Compound & Symmetry & Case & Functional & Remark & Result & experiment \\
\hline
Na$_{2}$PuSe$_{6}$U$_{2}$ & #12 & - & r2SCAN+rVV10 & - & calculated E$_{gap}$ 0.1 eV & - \\
CrTiTe4 & P2/m & - & r2SCAN+rVV10 & - & shortest Cr–Te bond length 2.72 Å; shortest Ti–Te bond length 2.75 Å & - \\
Ag2MgSiTe4 & I-42m & - & r2SCAN+rVV10 & - & phonon cut-off frequency ν$_{max}$ 366 cm^-1; ω$_{LO}$,max at Γ 366 cm^-1; DOS-weighted average phonon frequency ω$_{av}$ 139 cm^-1; Debye temperature θ$_{D}$ from the average phonon frequency 266 K; widest phononic band gap 84 cm^-1; zero-point energy (ZPE) 25.8 meV/atom & - \\
CuHfScSe$_{4}$ & #74 & $\mathrm{Nb_{Hf}}$ center & r2SCAN with HSE06 band edges & - & E(+/0) - E$_{VBM}$ 0.25 eV; E$_{CBM}$ - E(+/0) 0.33 eV & - \\
cubic O$_{8}$W$_{2}$Zr & #198 & $\mathrm{Er_{Zr}}$ center, Δμ at the growth limit of lowest defect ΔH$_{f}$ & r2SCAN with HSE06 band edges & - & midgap formation energy 0.68 eV & - \\
MgV2O4 & P1 & - & HSE06 & - & largest sphere-integrated V moment magnitude 1.53 Bohr magnetons & MgV2O4 (tetragonally distorted spinel, I-4m2): ordered moment = 0.47 μB (for V, neutron diffraction) \\
BaGe$_{2}$Ni$_{2}$ & #62 & - & r²SCAN & - & mean Ba Bader volume 27.3 Å3; mean Ni Bader volume 15.2 Å3; mean Ge Bader volume 22.4 Å3 & - \\
Cd$_{5}$Hg$_{2}$Te$_{7}$ & #160 & +1.5% (0001) biaxial strain & PBEsol & - & ΔE vs. the undeformed cell 3.180 meV/atom; average in-plane stress (tensile positive) 1.049 GPa & - \\
CuMgZn$_{2}$ & #139 & - & BEEF-vdW & - & lowest optical phonon frequency at Γ (imaginary shown as negative) 105.8 cm^-1 & - \\
Li3BN2 & P42/mnm & - & diffusion Monte Carlo on cohesion (with LDA's fixed nodes, against r2SCAN) & - & diffusion Monte Carlo correction to the cohesive energy 0.02 eV atom⁻¹ & - \\
ordered Cs$_{1.5}$K$_{0.5}$AgH$_{3}$ & #164 & - & r2SCAN+rVV10 & - & enthalpy of formation -0.2 eV atom⁻¹ & - \\
BiSb7Te12 & C2/m & - & r2SCAN+rVV10 & - & per-atom electron population of the occupied Te(5s) states 1.9; DOS-weighted average of E − E$_{VBM}$ over occupied Te 5s states -11.35 eV; per-atom electron population of the occupied Te(5p) states 4.3; DOS-weighted average of E − E$_{VBM}$ over occupied Te 5p states -2.85 eV & - \\
DyNaO$_{2}$ & #141 & - & r²SCAN & 4f levels left out & calculated E$_{gap}$ 4.8 eV & - \\
Fe$_{2}$O$_{7}$Rb$_{8}$ & #14 & - & r2SCAN+U & - & single-crystal elastic constant C46 -2.6 GPa & - \\
Ca3Zn4Ga2 & C2/m & - & r²SCAN & - & PDOS(E$_{F}$) of calcium 3d orbitals per eV per atom of Ca 0.56; PDOS(E$_{F}$) of zinc 3d orbitals per eV per atom of Zn 0.009; PDOS(E$_{F}$) of gallium 4s orbitals per eV per atom of Ga 0.026; PDOS(E$_{F}$) of gallium 4p orbitals per eV per atom of Ga 0.42 & - \\
KLaTe$_{2}$ & #166 & - & AMSET without the carriers' screening of phonons (r2SCAN's bands fitted to HSE06's, with spin-orbit coupling) & - & electron mobility at 900 K (AMSET) 6 cm2/V·s; maximum n-type power factor at 900 K (AMSET) 8.7 μW/(cm K²); thermoelectric power from AMSET for 10¹⁹ electrons/cm³ at 900 K -473 μV K⁻¹; maximum n-type thermoelectric figure of merit at 900 K for an assumed κ$_{L}$ 0.58; electron drift mobility along the second-best axis at T = 900 K from AMSET 7 cm2/V·s; inverse electron lifetime due to polar phonons in the impurity-free crystal at 900 K 500.2 per ps & - \\
Ca4SnBi4 & Fd-3m & - & r²SCAN & - & mass density 5.84 g/cm3; energy relative to the most stable decomposition products 174 meV/atom; E$_{coh}$ per atom 2.96 eV atom⁻¹; density of states at the Fermi level 0.75 per eV per atom & - \\
K2BaMo2O8 & R-3m & - & HISS & - & calculated E$_{gap}$ 7.1 eV & - \\
Cs2HgCdF6 & Fm-3m & - & r²SCAN & - & shortest Cd–F bond length 2.23 Å; shortest Hg–F bond length 2.30 Å; shortest Cs–F bond length 3.20 Å & - \\
wurtzite BeO & P63mc & F on O's site next to a vacancy of Be & PBE0 & - & E(2+/+) - E$_{VBM}$ 0.62 eV; E(+/0) - E$_{VBM}$ 1.54 eV; E(0/-) - E$_{VBM}$ 2.17 eV; E(-/3-) - E$_{VBM}$ 9.51 eV & - \\
Li$_{4}$O$_{5}$U & #87 & $\mathrm{Li_{i}}$ center, Δμ at the growth limit of lowest defect ΔH$_{f}$ & r2SCAN with HSE06 band edges & - & midgap formation energy 0.12 eV & - \\
ordered Ba$_{2}$AsCl$_{0.5}$Br$_{0.5}$ & #10 & - & r²SCAN & - & lowest optical phonon frequency at Γ (imaginary shown as negative) 46.88 cm^-1 & - \\
ordered Ba$_{3}$SI$_{1.5}$Br$_{0.5}$ & #12 & - & r2SCAN+rVV10 & - & volume per atom 37 Å³ per atom & - \\
Ba$_{2}$LaO$_{6}$Ta & #12 & - & r²SCAN & - & G-modulus 45.3 GPa; E-modulus 122 GPa; ν 0.35; mass density 7.08 g/cm3; K 131 GPa; elastic anisotropy (universal index) 1.0 & - \\
BrFILa & #160 & - & HSE06+D3 & - & lowest optical phonon frequency at Γ (imaginary shown as negative) 73.86 cm^-1 & - \\
tau-MnAl & P4/mmm & -2.4% biaxial strain in the (110) plane & HSE06 & doubtful & lowest optical phonon frequency at Γ (imaginary shown as negative) 253.8 cm^-1 & - \\
O$_{5}$Sr$_{2}$W & #62 & mobile holes (h⁺) & HSE06 + spin-orbit coupling & - & Seebeck coefficient S at T = 300 K and doping concentration 1e+18 cm⁻³ 688 μV K⁻¹; Seebeck coefficient S at T = 300 K and doping concentration 1e+19 cm⁻³ 490 μV K⁻¹; Seebeck coefficient S at T = 300 K and doping concentration 1e+20 cm⁻³ 295 μV K⁻¹; Seebeck coefficient S at T = 300 K and doping concentration 1e+21 cm⁻³ 125 μV K⁻¹ & - \\
palmierite-type Ba3Nb2O8 & R-3m & - & r²SCAN & - & K$_{0}$ 74 GPa & - \\
Ba2Ti3Nb4O18 & P21/c & - & r2SCAN + spin-orbit coupling & - & spin splitting of the valence band 0.00 meV; valence-band linear Rashba/Dresselhaus spin-splitting coefficient 0.00 eV Å; spin splitting Δ$_{CB}$ 0.00 meV; CB spin-splitting coefficient α 0.00 eV Å & - \\
Ca$_{3}$In$_{3}$Zn$_{8}$ & #71 & - & r²SCAN & - & C$_{abs}$/V of a small sphere in water (400–700 nm) 15 μm²/μm³; C$_{abs}$/V of a small sphere in water (700–1350 nm) 3.4 μm²/μm³ & - \\
C$_{20}$H$_{22}$O$_{4}$ & #5 & - & r2SCAN+rVV10 & - & enthalpy of formation -0.2 eV atom⁻¹ & - \\
Ca4AsPO & I4mm & C on P's site & r2SCAN with HSE06 band edges & - & unpaired electron number in the q = +1 state 2; unpaired electron number in the q = 0 state 1; unpaired electron number in the q = -1 state 0.00 & - \\